Computed values

HSEsol+SOC gives SnSi7Ge8 (P-4m2) a calculated largest spacing between adjacent energy levels near the Fermi level of 0.651 eV and a calculated E_LUMO − E_HOMO of 0.651 eV. r²SCAN+D3(BJ) predicts that substitutional lithium on the mercury site (Li_Hg) (site 2 of 2) in ZnHg2MgS4 (P3m1) (site fraction 1/8) (remark: doubtful: the moment doesn't fit the electron count, so bands are partly filled on this k-mesh) has a calculated largest spacing between adjacent energy levels near the Fermi level of 1.195 eV and a calculated E_LUMO − E_HOMO of 0.000 eV. HSE12 gives RhCs4O4 (C2/m) a calculated largest spacing between adjacent energy levels near the Fermi level of 2.962 eV, a calculated E_LUMO − E_HOMO of 2.962 eV and a largest on-site spin moment of 1.743 Bohr magnetons. Experimentally, BeO (wurtzite, P63mc) has a band gap of 10.6 eV. hybrid DFT (HSE06) gives β-beryllium oxide a calculated largest spacing between adjacent energy levels near the Fermi level of 9.149 eV and a calculated E_LUMO − E_HOMO of 9.149 eV. When Cu3V2O8 (phase not stated) is measured, the band gap is 2.28 eV (hydrothermal synthesis with PVP). HSEsol gives beta-copper(II) orthovanadate (remark: not the ground state; doubtful) a calculated largest spacing between adjacent energy levels near the Fermi level of 2.522 eV. GW (G0W0@HSE06) gives substitutional selenium on the tellurium site (Se_Te) in Al3AgAs2Te2 (P-4m2) (site fraction 1/8) a calculated largest spacing between adjacent energy levels near the Fermi level of 1.645 eV and a calculated E_LUMO − E_HOMO of 1.645 eV. Measurements on undoped Mg2SiO4 (forsterite, Pnma) find a band gap of 7.8 eV. hybrid DFT (HSE06) predicts that substitutional manganese on the silicon site (Mn_Si) in wadsleyite (magnesium orthosilicate) (Imma) (site fraction 1/8) has a calculated largest spacing between adjacent energy levels near the Fermi level of 2.867 eV, a calculated E_LUMO − E_HOMO of 2.867 eV, a net spin magnetic moment per cell of 3 Bohr magnetons and a largest on-site spin moment of 2.519 Bohr magnetons. r²SCANh gives GaIn2N3 (P-4m2) a calculated largest spacing between adjacent energy levels near the Fermi level of 0.913 eV and a calculated E_LUMO − E_HOMO of 0.913 eV. HSE06+D3(BJ) gives substitutional hafnium on the bismuth site (Hf_Bi) in BiScSb2Te6 (R3m) (site fraction 1/4) a calculated largest spacing between adjacent energy levels near the Fermi level of 0.289 eV, a calculated E_LUMO − E_HOMO of 0.000 eV, a net spin magnetic moment per cell of 1 Bohr magnetons and a largest on-site spin moment of 0.318 Bohr magnetons. In the lab, undoped Sb2S3 (antimonite, Pnma) shows a band gap of 1.7 eV. vdW-DF-C09 predicts that substitutional carbon on the sulfur site (C_S) (2-fold site) in stibnite antimony trisulfide (Pnma) (site fraction 1/24) has a calculated largest spacing between adjacent energy levels near the Fermi level of 0.811 eV and a calculated E_LUMO − E_HOMO of 0.000 eV. In the lab, AgCl (Fm-3m) shows a band gap of 3.2 eV (298 K). revPBE0 predicts that AgCl (R3m) has a calculated largest spacing between adjacent energy levels near the Fermi level of 3.727 eV and a calculated E_LUMO − E_HOMO of 3.727 eV. hybrid DFT (HSE06) predicts that Ga5In2Sb7 (I-4m2) has a calculated largest spacing between adjacent energy levels near the Fermi level of 0.485 eV and a calculated E_LUMO − E_HOMO of 0.485 eV. hybrid DFT (HSE06) gives Bi substituting for Nb in Ba2AlNbO6 (Fm-3m) (1 in 4) a calculated largest spacing between adjacent energy levels near the Fermi level of 3.450 eV and a calculated E_LUMO − E_HOMO of 3.450 eV. DFT (r2SCAN) gives substitutional antimony on the tellurium site (Sb_Te) (site 1 of 3) in Zn4CdSe2Te3 (Cm) (5.56% Sb substitution) a calculated largest spacing between adjacent energy levels near the Fermi level of 1.170 eV and a calculated E_LUMO − E_HOMO of 0.000 eV. Experimentally, undoped NbSrNO2 (perovskite) has an optical gap of 1.8 eV (powder, approximate value). DFT-PBEsol gives substitutional arsenic on the nitrogen site (As_N) in NbSrNO2 (P4mm) (site fraction 1/8) a calculated largest spacing between adjacent energy levels near the Fermi level of 0.516 eV and a calculated E_LUMO − E_HOMO of 0.516 eV. In the lab, GeBi2Te4 (R-3m) shows a band gap of 0.18 eV. GW (G0W0@r²SCAN) gives GeBi2Te4 (R-3m) a calculated largest spacing between adjacent energy levels near the Fermi level of 0.952 eV and a calculated E_LUMO − E_HOMO of 0.952 eV.